1. C₃H₁₂NNaO₈P₂ in P-1, n-type conduction: HSE06 + spin-orbit coupling maximum power factor per unit relaxation time (PF/τ) at room temperature 5.2 ×10¹⁰ W/(m K² s), maximum power factor per unit relaxation time (PF/τ) at 600 K 11 ×10¹⁰ W/(m K² s), maximum power factor per unit relaxation time (PF/τ) at 900 K 14 ×10¹⁰ W/(m K² s)
2. Sc₄GaAsTe₂ in P2/m: DFT (r2SCAN) ρ × λ (worst axis) 53.7 ×10⁻¹⁶ Ω m²
3. Rb₂HgSe in Fm-3m, neutral Se vacancy (V_Se), selenium-rich environment: r2SCAN+rVV10 formation energy E_f 3.82 eV
4. Tl₅Mn₃Cl₁₂ in P-62m: r2SCAN+U+rVV10 E_form -1.33 eV/atom
5. SrCdGeCl₆ in P4₂nm: r2SCAN+rVV10 electric field gradient (EFG) Vzz at strontium nuclei 1.85 ×10²¹ V/m², Sr-site field-gradient asymmetry parameter 0.71, absolute value of the nuclear quadrupole coupling constant of strontium 13.6 MHz, highest NQR transition frequency for Sr 2.18 MHz, electric field gradient (EFG) Vzz at cadmium nuclei -1.33 ×10²¹ V/m², Cd-site field-gradient asymmetry parameter 0.85
6. CaCuNiF₆ in P4₂nm: r2SCAN+U average net Bader charge per Ca atom 1.69 e, average net Bader charge per Cu atom 1.47 e, average net Bader charge per Ni atom 1.51 e, average net Bader charge per F atom -0.78 e
7. TaAl in P4/mmm, (110) surface: DFT (r2SCAN) E_vac − EF 4.13 eV
8. PbGe₃TeSe₃ in Pm-3m: r2SCAN+rVV10 calculated VBM–CBM gap 0.00 eV
9. Li₂Mn₂Br₇ in C2/m: hybrid DFT (HSE06) calculated VBM–CBM gap 0.90 eV
10. Ti3VTe8 in R-3m: r2SCAN+rVV10 E_form -0.72 eV/atom
11. VRh3 in Pm-3m, W substituting for V, 1 in 8: optB86b-vdW N(E) within ~0.4 eV of EF 0.772 states/eV per atom
12. β-lead dioxide in P4₂/mnm: TM average volume per atom 14.4 Å^3/atom; vs experiment: volume = 13.88 Å³/atom (diffraction)
13. ZrPt₂S₂Se₄ in Cm: HSE06+D3 average volume per atom 22.0 Å^3/atom
14. Ti₂Se₃ in Cc: DFT (r2SCAN) total magnetic moment per atom 0.00 μB per atom
15. LaMgZn in P-62m: DFT (r2SCAN) distance between the nearest magnesium and zinc atoms 2.91 angstrom, distance between the nearest lanthanum and zinc atoms 3.14 angstrom
16. La₂Au₇Al₃ in P2/m: DFT (r2SCAN) width of the hyperbolic frequency range 0.00 eV, mean imaginary dielectric constant ε₂ due to interband transitions at wavelengths of 800 to 2500 nm 40